Computed values

r2SCAN meta-GGA predicts that uranium iron boride (UFe3B2) (space group P6/mmm) has an optical absorption per unit volume of a small spherical particle in water between 400 and 700 nm of 12 μm²/μm³ and an optical absorption per unit volume of a small spherical particle in water between 700 and 1350 nm of 4.0 μm²/μm³. r2SCAN meta-GGA predicts that Hf2VCN2 (space group P3m1) has an average DOS within approximately ±0.2 eV of the Fermi level of 0.369 states/eV per atom. r2SCAN meta-GGA gives the Y-Sc-Al compound YScAl2 (space group Fm-3m) an interband contribution to ε2 at 0.5 eV of 7.8, an interband contribution to ε2 at 0.75 eV of 12, an interband contribution to ε2 at 1 eV of 18, an interband contribution to ε2 at 1.25 eV of 26, an interband contribution to ε2 at 1.5 eV of 39 and an interband contribution to ε2 at 2 eV of 30. GGA-PBEsol predicts that the Nb-Ag compound Nb5Ag (space group Cmmm) (-1.5% uniaxial strain along [100]) (remark: without LO-TO splitting) has a highest-frequency Γ mode without LO–TO splitting of 233 1/cm. r2SCAN+rVV10 predicts that stannous oxide (SnO) (space group Pmn2_1) has a vibrational Helmholtz energy A_vib at 50 K of 47 meV/atom, a vibrational Helmholtz energy A_vib at 100 K of 43 meV/atom, a vibrational Helmholtz energy A_vib at 200 K of 27 meV/atom, a vibrational Helmholtz energy A_vib at 298 K of 1 meV/atom, a vibrational Helmholtz energy A_vib at 600 K of -116 meV/atom and a vibrational Helmholtz energy A_vib at 1000 K of -329 meV/atom. r2SCAN+D4 predicts that tolovkite (IrSSb) (space group P2_13) has an average volume per atom of 18.5 Å^3/atom. Experiment gives IrSSb (Pca21) a volume of 18.23 Å³/atom (diffraction). r2SCAN meta-GGA predicts that the Cr-Ag-In compound CrAgIn8 (space group R-3m) has a heat of formation of 0.17 eV/atom. r2SCAN0 predicts that thenardite (sodium sulphate) (space group Fddd) has a theoretical lowest direct bandgap of 8.40 eV. r2SCAN+rVV10 predicts that the (010) surface of Rb2PdSe2 (space group Immm) (ending in Se over Rb2Pd) has a theoretical band gap energy at the crystal face of 0.38 eV. SCAN gives a (0 1 0) slab of magnesium mercury zinc sulfide (MgHgZnS3) (space group Imm2) (8.0 Å film) (remark: doubtful: it includes the strain energy of another functional's geometry) a surface energy of 0.46 J/m². r2SCAN meta-GGA predicts that nickel beryllium silicide (Ni2Be3Si) (space group R-3m) has an average volume per atom of 9.6 Å^3/atom. r2SCAN shifted to the HSE06 gap gives BiCm3O3 (space group C2/m) a direct contribution to the absorption coefficient at 589 nm of 23 per μm and a η_max of an ideal 0.5 μm thick solar cell (direct transitions only) of 13.2 %. r2SCAN meta-GGA gives the Au-In-Ga compound Au3In2Ga (space group Cmcm) an average atomic basin volume of gold from Bader analysis of 23.6 Å^3, an average atomic basin volume of indium from Bader analysis of 19.6 Å^3 and an average atomic basin volume of gallium from Bader analysis of 14.7 Å^3. r2SCAN meta-GGA gives Pt5Zn2Ge (space group Pbam) a G-modulus of 69.4 GPa, a modulus of elasticity in tension of 188 GPa, a Poisson coefficient of 0.35, a density of 16.7 g/cc, an inverse volume compressibility of 210 GPa and a universal anisotropy factor AU of 0.36. r2SCAN+U predicts that manganese vanadium oxide (MnV4O12) (space group C2) has a G-modulus of 28.1 GPa, a modulus of elasticity in tension of 72.4 GPa, a Poisson coefficient of 0.29, a density of 3.25 g/cc, an inverse volume compressibility of 55.2 GPa and a universal anisotropy factor AU of 0.75. r2SCAN+rVV10 gives non-crystalline ITO (Sn:In = 57:43) (remark: a learned potential made the glass) a mean Born charge of In of 3.33 e, a mean Born charge of O of -2.10 e and a mean Born charge of Sn of 4.06 e. r2SCAN+rVV10 predicts that Cs2I6Si (space group Fm-3m) has a G-modulus of 8 GPa and a modulus of elasticity in tension of 20 GPa. r2SCAN meta-GGA gives CsHSO4 (space group P21/m) an elastic stiffness constant C44 of 11.0 GPa, an elastic stiffness constant C55 of 12.9 GPa, an elastic stiffness constant C66 of 7.2 GPa, an elastic stiffness constant C15 of -3.9 GPa, an elastic stiffness constant C25 of -3.4 GPa and an elastic stiffness constant C35 of -0.4 GPa. r2SCAN shifted to the HSE06 gap gives strontium cobalt nitride (Sr5Co2N4) (space group P4/ncc) a refractive index in the long-wavelength limit of 2.55, a high-frequency relative permittivity of 6.48, a 589 nm refractive index of 2.47, a long-wavelength refractive-index anisotropy of 0.045, an optical birefringence at 589 nm of 0.363 and a direct-transition absorption onset at α = 1 × 10⁴ cm⁻¹ of 1.46 eV. r2SCAN meta-GGA predicts that ordered LaIn0.2Al0.8 (space group P4/mmm) has an electric field gradient (EFG) Vzz at indium nuclei of -0.69 ×10²¹ V/m², an EFG asymmetry parameter η at the In site of 0.00, a modulus of the indium nuclear quadrupole coupling e²Qq/h of 12.9 MHz and a highest pure quadrupole resonance frequency of indium of 2.14 MHz. a learned potential predicts that non-crystalline Se-Ge-Te-Si-Sb (36 at.% Ge, 8.8 at.% Te, 7 at.% Si and 5 at.% Sb, balance Se) has a density of 4.580 g/cc, a number density of 34.664 atoms/nm³ and a mean coordination number of 2.960. r2SCAN meta-GGA gives the Nb-Ni compound Nb3Ni (space group Cmmm) an elastic stiffness constant C11 of 235 GPa, an elastic stiffness constant C12 of 159 GPa, an elastic stiffness constant C13 of 152 GPa, an elastic stiffness constant C22 of 260 GPa, an elastic stiffness constant C23 of 138 GPa and an elastic stiffness constant C33 of 280 GPa. r2SCAN meta-GGA gives the Y-Sc-Zn compound Y2ScZn2 (space group P4/mbm) a G-modulus of 30.4 GPa, a modulus of elasticity in tension of 78.5 GPa, a Poisson coefficient of 0.29, a density of 4.94 g/cc, an inverse volume compressibility of 63.4 GPa and a universal anisotropy factor AU of 0.45. r2SCAN meta-GGA predicts that the La-Zr-Sn compound LaZr2Sn (space group Cmcm) has an elastic stiffness constant C11 of 96.2 GPa, an elastic stiffness constant C12 of 44.9 GPa, an elastic stiffness constant C13 of 56.1 GPa, an elastic stiffness constant C22 of 122 GPa, an elastic stiffness constant C23 of 43.7 GPa and an elastic stiffness constant C33 of 93.7 GPa.